{"compound": "Gd2H2IBr3", "space_group": "P3m1, No. 156", "method": "DFT-HSE06", "theoretical band gap [eV]": 4.15}
{"compound": "Cd2SeS", "space_group": "P3m1, No. 156", "system": "1 + 1 superlattice", "method": "GLLB-SC", "theoretical band gap [eV]": 1.71}
{"compound": "Zn2InCr3S8", "space_group": "R-3m, No. 166", "method": "DFT-HSE06", "theoretical band gap [eV]": 2.49}
{"compound": "TiAg4Al", "space_group": "Cmmm, No. 65", "method": "DFT-r2SCAN", "theoretical band gap [eV]": 0.00}
{"compound": "NpPS4", "space_group": "I4_1/acd, No. 142", "method": "DFT-r2SCAN", "theoretical band gap [eV]": 1.70}
{"compound": "AgHg2BSe2S2", "space_group": "Pmn2_1, No. 31", "method": "WC", "theoretical band gap [eV]": 0.31}
{"compound": "gadolinium gallium garnet (Gd3Ga5O12)", "method": "DFT-HSE06", "theoretical band gap [eV]": 5.17, "observed": "band gap 5.66 eV (single crystal, spectroscopic ellipsometry and transmittance)"}
{"compound": "InSn(BF4)F2", "space_group": "C2, No. 5", "method": "r2SCAN+rVV10", "theoretical band gap [eV]": 3.11}
{"compound": "C8H8BrNO", "space_group": "P-1, No. 2", "method": "DFT-HSE06", "theoretical band gap [eV]": 4.13}
{"compound": "BaErCuS3", "space_group": "Cmcm, No. 63", "method": "DFT-HSE06", "remark": "4f levels left out", "theoretical band gap [eV]": 2.08}
{"compound": "(SF3)(BF4)", "space_group": "Pnma", "method": "HSE06+D3", "theoretical band gap [eV]": 6.84}
{"compound": "bismuth antimonate", "space_group": "Cmcm, No. 63", "method": "DFT-HSE06", "theoretical band gap [eV]": 3.34}
{"compound": "La3BiO6", "space_group": "P2_1/m, No. 11", "method": "DFT-r2SCAN", "theoretical band gap [eV]": 3.24}
{"compound": "Eu2MoO4", "space_group": "Pbca, No. 61", "method": "r2SCAN+U", "theoretical band gap [eV]": 0.00}
{"compound": "SrLaPSe", "space_group": "R3m, No. 160", "method": "DFT-r2SCAN", "theoretical band gap [eV]": 1.33}
{"compound": "NaLiUBr6", "space_group": "P-31c", "method": "DFT-HSE06", "theoretical band gap [eV]": 3.12}
{"compound": "BaLaAgSe2S", "space_group": "Cmcm", "method": "GW (G₀W₀@r2SCAN)", "theoretical band gap [eV]": 2.63}
{"compound": "bismuth-IV", "method": "r2SCAN+rVV10", "theoretical band gap [eV]": 0.00, "observed": "Bi (phase not stated): band gap 0.8 eV (monolayer, planar honeycomb bonded to SiC(0001), topologically nontrivial gap)"}
{"compound": "LiTaPtHg", "space_group": "F-43m, No. 216", "system": "on the lattice of LiTaPtZn", "method": "HSE12s", "theoretical band gap [eV]": 1.56}
{"compound": "La2Ir2Ag", "space_group": "Immm, No. 71", "system": "on the lattice of La2Ir2Cu", "method": "SCAN", "theoretical band gap [eV]": 0.00}
{"compound": "BiTiOsO6", "space_group": "P2_1, No. 4", "method": "DFT-HSE06", "theoretical band gap [eV]": 2.04}
{"compound": "Li8NbO6", "space_group": "P-1, No. 2", "method": "DFT-HSE06", "theoretical band gap [eV]": 1.95}
{"compound": "Hg2Mg2STe3", "space_group": "Pmmm", "method": "DFT-HSE06", "theoretical band gap [eV]": 0.00}
{"compound": "ScNi4Co", "space_group": "F-43m, No. 216", "method": "DFT (LDA)", "theoretical band gap [eV]": 0.00}